First-principles data

| formula | symmetry | case | method | minimum over k of E_c(k) − E_v(k) in r2SCAN-based G0W0 [eV] | E_g,dir − E_g (G0W0 on r2SCAN) [eV] | lab value |
|---|---|---|---|---|---|---|
| CaSnN₂ | R-3m | start: r²SCAN | G0W0@r2SCAN | 2.94 | 0.00 | band gap 2.3 eV (UV-vis diffuse reflectance) |